With r²SCAN + SOC, we obtain for X2-Sc2SiO5 (space group C2/c) a r2SCAN gap with the coupling of 5.08 eV. Calculations on F₆ITl (space group R3̄m) with r2SCAN yield a calculated least direct gap of 4.03 eV and a calculated band gap with spin-orbit coupling of 3.38 eV. With r²SCAN+rVV10 with HSE06 band edges, we obtain for Rh(111) on Ta2O5(100) (B-type pentoxide structure) an electron barrier of 1.15 eV. Calculations on Al on Zn's site next to Al on Zn's site in zinc-blende ZnSe (space group F-43m) with HSE06 (remark: at or just beyond a band edge in HSE06) yield a transition level above valence band (+2/0) of 2.44 eV and a transition level below conduction band (+2/0) of -0.03 eV. Calculations on Cu₂SrTe₂ (space group P3̄m1) with r²SCAN+rVV10 yield an energy of formation of -0.76 eV/atom. Calculations on the (011) surface of Li3SbO4 (space group P2/c) with r²SCAN+rVV10 yield a surface energy of 1.17 J/m2. Calculations on a silicon interstitial in Ge₂S₄Si (space group P2₁/c) with HSE06 yield a transition level above valence band (+2/0) of 1.57 eV, a transition level below conduction band (+2/0) of 1.47 eV, a transition level above valence band (0/-2) of 1.88 eV and a transition level below conduction band (0/-2) of 1.16 eV. Calculations on Ge₄Sn₂V₆Y (space group P6/mmm) with r2SCAN yield an electrons per atom (filled shells, Y 4d) of 2.4, a band centre from the Fermi level (filled shells, Y 4d) of -2.71 eV, an electrons per atom (filled shells, V 3d) of 4.0, a band centre from the Fermi level (filled shells, V 3d) of -1.66 eV, an electrons per atom (filled shells, Sn 5s) of 1.4 and a band centre from the Fermi level (filled shells, Sn 5s) of -7.73 eV. Calculations on the δ-NbN(100)/AlSb(100) interface with r²SCAN+rVV10 (remark: this method failed a lab check: work of separation) yield a work of separation of 1.31 J/m². With r²SCAN+rVV10, we obtain for the Hg₃S₂Cl₂(100)/hexagonal BN(0001) interface a work of separation of 0.30 J/m², a shortest distance across of 3.29 Å and an interface dipole of 0.42 eV. Calculations on BaZnGe (space group P63/mmc) with r2SCAN yield a root mean square Fermi speed of 0.47 ×10⁶ m/s, a states of both spins at Fermi level of 0.17 per eV per atom, an electron phonon coupling lambda of 0.19, a transport electron phonon coupling of 0.21, a phonon energy below which half of the transport coupling lies of 12 meV and a phonon energy below which half of the resistivity at 77 K lies of 10 meV. Calculations on CGaHfNb (space group P6̄m2) with PBEsol+DMFT yield a largest lasting moment of a d shell in the paramagnet of 0.016 μB, a largest instantaneous moment of a d shell of 1.695 μB and a mass enhancement of the quasiparticles of 1.040. With r²SCAN + SOC, we obtain for p-type transport in vacancy-ordered double perovskite Cl₆Cs₂Te a highest power factor over relaxation time (300 K) of 20 ×10¹⁰ W/(m K² s), a highest power factor over relaxation time (600 K) of 27 ×10¹⁰ W/(m K² s) and a highest power factor over relaxation time (900 K) of 28 ×10¹⁰ W/(m K² s). With GW (G₀W₀@r²SCAN), we obtain for AgInSTe (space group Cc) a quasiparticle weight at valence top of 0.75 and a quasiparticle weight at conduction bottom of 0.78. With r²SCAN + SOC, we obtain for p-type transport in Ag₃TaTe₄ (space group P4̄3m) a highest power factor over relaxation time (with a coefficient of at least 100 microvolt per K, 300 K) of 6.7 ×10¹⁰ W/(m K² s). Calculations on the (100) YZn₃ surface (space group Pnma) (half a plane of Zn termination above Zn and Zn) with r2SCAN yield a work function of 4.16 eV. Calculations on Ga₂La₃Ni₆ (space group Im3̄m) with r2SCAN yield an electrons outside the atoms per formula unit of 0.06. Calculations on CdO₆Rb₂Se₂ (space group R3̄m) with r2SCAN yield a calculated least direct gap of 4.77 eV. Measurements on CdO6Rb2Se2 (R-3m) find a band gap of 4.75 eV (powder, UV-vis diffuse reflectance). Calculations on MnO₆SnZr (space group P4₂nm) (at 600 K) with r²SCAN+U yield a lattice thermal conductivity of 7.2 W/(m K), an isotopically pure lattice thermal conductivity of 7.2 W/(m K), a lattice thermal conductivity in 100 nm grains of 5.3 W/(m K), a lattice thermal diffusivity of 2.1 mm²/s, an isochoric heat capacity of 3.34 MJ/(m³ K) and a heat capacity weighted anharmonic linewidth percent of frequency of 2.9. Calculations on La₁₂Pd₅Sn (space group Immm) with r2SCAN yield a field gradient Vzz (Sn) of 5.67 ×10²¹ V/m² and a field gradient's asymmetry (Sn) of 0.82. Calculations on a 2D form of O₅SeU (space group P2₁/m) (1 layer) with r²SCAN+D3(BJ) yield a surface ionization energy of 7.58 eV. With r²SCAN+U and HSE06, we obtain for ErMnO3 (space group Pnma) a static permittivity of 17.1. Measurements on ErMnO3 (hexagonal) find a static permittivity of 15 (single crystal, along c, approximate intrinsic bulk value, 1 Hz to 1 MHz, interface contribution excluded, dielectric spectroscopy). With r2SCAN, we obtain for Ti3TaSn2 (space group Cmmm) a Curie Weiss temperature of 87 K. With diffusion Monte Carlo on cohesion (with LDA's fixed nodes), we obtain for IO₁₂SbTe₂ (space group P1̄) a cohesive energy by diffusion Monte Carlo of 3.24 eV per atom.